First-principles data

La2TaNbN5 in Cmc21 / r²SCAN / CIE L* 59 / a* coordinate in CIELAB color space -3 / b* (CIELAB color) -6 / colour coordinate C* (CIELAB) 7
Y4Ga3Sn in Pmm2, no. 25 / optPBE-vdW / V/N 25.1 Å³/atom
Li4MnCr3(PO4)4 in Pm, no. 6 / r²SCAN+U / n(Mn 3d) per atom summed over filled states 5.2 / manganese 3d band centre (filled states only, valence band top at zero) -3.84 eV / n(Cr 3d) per atom summed over filled states 4.4 / chromium 3d band centre (filled states only, valence band top at zero) -1.85 eV / n(P 3p) per atom summed over filled states 1.1 / phosphorus 3p band centre (filled states only, valence band top at zero) -8.15 eV
Na3Sc3ZrS8 in R-3m, no. 166 / r²SCAN / EFG V_zz (Na) -0.31 ×10²¹ V/m² / sodium electric field gradient (EFG) asymmetry parameter 0.41 / absolute value of eQV_zz/h at the sodium nucleus 0.783 MHz / highest zero-field quadrupole resonance frequency of the Na nuclei 0.402 MHz / EFG V_zz (Sc) -0.138 ×10²¹ V/m² / scandium electric field gradient (EFG) asymmetry parameter 0.56
Sc4GeO8 in C2/m / GGA-PBEsol / formation energy -3.11 eV per atom
ZrPt5Ag2 in I4/mmm, on the lattice of ZrPt5Cu2 / LDA / electronic density of states near the Fermi level (within about 0.2 eV) 0.504 states/eV per atom
Ni3Ir in I4/mmm / r²SCAN / 400–700 nm absorption cross section per volume of a sphere in water in the small-particle limit 10 μm²/μm³ / 700–1350 nm absorption cross section per volume of a sphere in water in the small-particle limit 2.8 μm²/μm³
a-(HfO2)0.644(La2O3)0.13(SrO)0.124(SiO2)0.102 / r²SCAN+rVV10 (remark: a learned potential made the glass) / density ρ 7.47 g/cm^3
YZr2Zn in P4mm, no. 99 / r²SCAN / bare conduction-electron plasma energy E_p 3.16 eV / minimum unscreened plasma energy over polarizations 2.03 eV / energy of the lowest plasmon mode 14.80 eV / negative of the ratio of the real to the imaginary part of the permittivity at 633 nm 0.25 / solar absorptance α_s (opaque) 41 % / luminous transmittance T_lum for a 10 nm thin film 29 %
Ca4ZnO5 in I4, no. 79 / r²SCAN shifted to the HSE06 gap / lowest photon energy with direct absorption coefficient α_dir ≥ 1 μm⁻¹ 4.93 eV / calculated absorption onset relative to the band gap 0.05 eV / lowest photon energy with direct absorption coefficient α_dir ≥ 10 μm⁻¹ 5.58 eV / direct contribution to the absorption coefficient at 589 nm 0.00 per μm / ideal solar conversion efficiency of a 0.5 micron thick PV cell without phonon-assisted absorption 0.0 %
C6H4BO2Br in C2/c, no. 15 / r²SCAN+rVV10 / hole effective mass along the c axis 1.1 m₀ / hole effective mass along the b axis 14 m₀ / m_h* normal to the bc plane 33 m₀
Rb2PdHg2Cl8 in C2/m, no. 12 / GGA-PBEsol / V/N 27.6 Å³/atom; vs experiment: volume 27.85 Å³/atom (diffraction)
CaLaCrTiO6 in Pc, no. 7 / r²SCAN+U / absolute value of eQV_zz/h at the lanthanum nucleus 50.1 MHz / highest zero-field quadrupole resonance frequency of the La nuclei 10.3 MHz / EFG V_zz (Cr) 0.146 ×10²¹ V/m² / chromium electric field gradient (EFG) asymmetry parameter 0.57 / absolute value of eQV_zz/h at the chromium nucleus 0.530 MHz / highest zero-field quadrupole resonance frequency of the Cr nuclei 0.279 MHz
Cs5Ga3Se7 in C2/m, no. 12 / r²SCAN+rVV10 / mean Bader charge on cesium atoms 0.80 e / mean Bader charge on gallium atoms 1.06 e / mean Bader charge on selenium atoms -1.02 e
NaCa2AlS4 in I-42m, no. 121 / vdW-DF3-opt2 / min. optical phonon freq. at Γ (imag. as negative) 85.08 cm⁻¹
C13H10ClI2N in C2/c, no. 15 / r²SCAN+rVV10 / electron DOS effective mass 3.6 m₀ / effective DOS N_c (T = 300 K) 1.7e+20 cm⁻³ / E_CB2 − E_CB1 0.11 eV / hole effective mass 2.9 m₀ / density-of-states mass m_d* for holes 8.4 m₀ / effective density of states for holes at T = 300 K 6.1e+20 cm⁻³
PbCuPuS3 in P2_1/m, no. 11 / r²SCAN / energy above the convex hull 15 meV atom⁻¹ / atomization energy per atom 4.32 eV per atom / density ρ 7.42 g/cm^3 / formation energy per atom including spin-orbit coupling -1.133 eV per atom
LaMgCdGe2 in I-4m2, no. 119 / r²SCAN / ε″ (interband, 3 eV) 15 / ε″ (interband, 5 eV) 9.3
C11H12N4S2 in P-1 / r²SCAN+rVV10 / energy separation ΔE to the next valence band 0.03 eV
La2CuGaAl6 in P4mm, no. 99 / r²SCAN / resistivity–mean free path product along the worst axis 39.7 ×10⁻¹⁶ Ω m²
RaSnF6 in R-3, no. 148, under 6 GPa / GGA-PBEsol / min. optical phonon freq. at Γ (imag. as negative) 104.2 cm⁻¹ / ε_∞ (isotropic average) 2.627 / n_avg (long-wavelength limit, mean over directions) 1.621 / birefringence (n_e − n_o) 0.033
ordered CuInTe1.5S0.5 in C2, no. 5 / r²SCAN+rVV10 / average Cu vibrational frequency ω_av 119 cm⁻¹ / average In vibrational frequency ω_av 117 cm⁻¹ / average Te vibrational frequency ω_av 116 cm⁻¹ / average S vibrational frequency ω_av 256 cm⁻¹
PbSnTe2 in R3m, no. 160 / r²SCAN+rVV10 / B/G 2.01 / speed of longitudinal sound waves 2.62 km s⁻¹ / shear sound velocity 1.43 km s⁻¹ / mean acoustic wave velocity 1.59 km s⁻¹ / Debye temperature θ_D 146 K / minimum lattice thermal conductivity 0.29 W m⁻¹ K⁻¹; vs experiment: Pb0.50Sn0.50Te (alloy, NaCl type, Fm-3m): Debye temperature 181.7 K (6.8e+19 carriers per cm³, from elastic constants)
Ba2AgSn7 in P-4m2, no. 115 / r²SCAN / mean Bader charge on barium atoms 1.32 e / mean Bader charge on silver atoms -0.42 e / mean Bader charge on tin atoms -0.32 e
MnCoAs2 in P-3m1, no. 164 / r²SCAN / resistivity–mean free path product along the worst axis 18.5 ×10⁻¹⁶ Ω m² / spin polarization P of the electric current 65 %
ordered BaSe0.5Te0.5 in R-3m, no. 166, with the lattice vectors of Pb2SeTe / r²SCAN / calculated E_g 1.50 eV
Ti2CuPtAl4 in P4/mmm, no. 123 / mTASK (remark: doubtful: the average over energy may be far from the value at the Fermi level itself, and can even change the other way) / electronic density of states near the Fermi level (within about 0.4 eV) 0.369 states/eV per atom
NaTlCeF6 in P-31c, no. 163 / r²SCAN / r2SCAN band gap before spin-orbit correction 2.07 eV
BiAuTe2 in R-3m, no. 166 / r²SCAN+rVV10 / minimum Au–Te interatomic distance 2.94 Å / minimum Bi–Te interatomic distance 3.15 Å
monolayer ZrS2 in contact with Cr (110) / r²SCAN+rVV10 with HSE06 band edges (remark: the sheet didn't stay whole; this method failed a lab check: a barrier's change between two contacts, against spectra) / n-type Schottky barrier height 0.669 eV / p-type Schottky barrier height 1.317 eV
UCu2P2 in P-3m1, no. 164, (11-20) slab, slab thickness = 5.8 Å / GGA-PBEsol (remark: doubtful) / net magnetization 0.40 μB/atom
PtSiS in Pbca / r²SCAN / electron mass parallel to the a-axis 0.24 m₀ / effective electron mass in the b direction 0.28 m₀ / electron effective mass along [001] 0.31 m₀